Calculated properties

HSE06 predicts that the (11$\bar{2}$) Sr$_2$Mg(BO$_3$)$_2$ surface (C2/m, monoclinic) (top layer 2 O, then Sr, from the bulk band edges) has a valence band maximum below the vacuum level of 6.31 eV. r²SCAN+rVV10 predicts that a hexagonal WC(10$\bar{1}$0)/hexagonal Hf(10$\bar{1}$1) junction has a W$_{sep}$ of 5.43 J m-2, a minimum distance across the interface d$_{min}$ of 2.16 angstrom and a Φ(WC) − Φ(Hf) of 1.50 eV. the Bethe-Salpeter equation for an X-ray absorption spectrum (on r²SCAN's bands) predicts that (NO)(CO$_2$)(BF$_4$) (P2$_1$/m, monoclinic) has a Bethe–Salpeter N 1s photoabsorption cross section at the lowest-energy peak of 17.19 Mb. r²SCAN+rVV10 predicts that NaTlCa$_2$Br$_6$ (R3, rhombohedral) has a volume of 32.6 Å³ per atom. r²SCAN+rVV10 predicts that an orthorhombic V$_3$B$_4$(001)/B3 AlSb(110) junction has a minimum distance across the interface d$_{min}$ of 2.28 angstrom and a dipole potential step across the interface of -0.52 eV. r²SCAN+U predicts that trigonal NaMgUBr6 (sodium magnesium uranium bromide) (P-31c, No. 163) has a J$_s$ of 0.12 T. r2SCAN predicts that Cr4AlGa (P4/mmm) (1 + 1 superlattice) (remark: doubtful) has a computed energy gap of 0.00 eV. HSE06 gives RhPdZnAl (P4mm) a computed energy gap of 0.00 eV. r2SCAN predicts that the (110) Ru$_2$RhNi$_2$Al$_5$ surface (P4mm, tetragonal) (t$_{film}$ = 6.3 Å) has an electronic DOS in a window of about ±0.2 eV centered on the Fermi energy of 0.450 states/eV per atom. r²SCAN+rVV10 predicts that cubic germanium(II) telluride (Fm$\bar{3}$m, cubic) (remark: with spin-orbit coupling) has an energy relative to the most stable decomposition products of 52 meV atom⁻¹. PBEsol predicts that Co$_3$InSn$_2$ (P6/mmm, hexagonal) has a bulk elastic modulus of 140 GPa. r2SCAN predicts that BaWO4 (Cmcm) has a band gap pressure coefficient of 19.9 meV/GPa, a computed derivative of the band gap with respect to ln V of -1.73 eV, a computed V(∂E$_g$^dir/∂V) of -2.58 eV and a bulk modulus (K) of 87.1 GPa. In experiments on BaWO4 (scheelite, I41/a), the pressure slope of the gap is 8.9 meV/GPa (direct gap) and the bulk modulus is 57 GPa (powder x-ray diffraction under pressure). LAK gives Al3GaNPAs2 (Cm) a volume of 19.0 Å³ per atom. r2SCAN gives CaIr$_2$Ge$_2$ (I4/mmm, tetragonal) (remark: without LO-TO splitting) a highest optical phonon frequency at Γ of 279 cm^-1. r²SCAN+rVV10 predicts that the SiC(110) (zinc blende type)/Ce(001) interface (remark: this method failed its lab check) has a W$_{sep}$ of 3.31 J m-2, an adhesion energy W$_{ad}$ (capped at twice the metal's surface energy) of 2.92 J m-2 and a contact angle of 0 °. r2SCAN predicts that Ru-99 Mossbauer data on YRu$_2$GeP (I4mm, tetragonal) has a Ru Mössbauer shift δ (w.r.t. Ru metal) of -0.44 mm/s, a Ru Mössbauer quadrupole coupling constant e²qQ of 0.18 mm/s, a main component V$_{zz}$ of the EFG tensor at Ru of 2.28 ×10²¹ V/m² and an electric field gradient asymmetry η at the ruthenium nucleus of 0.46.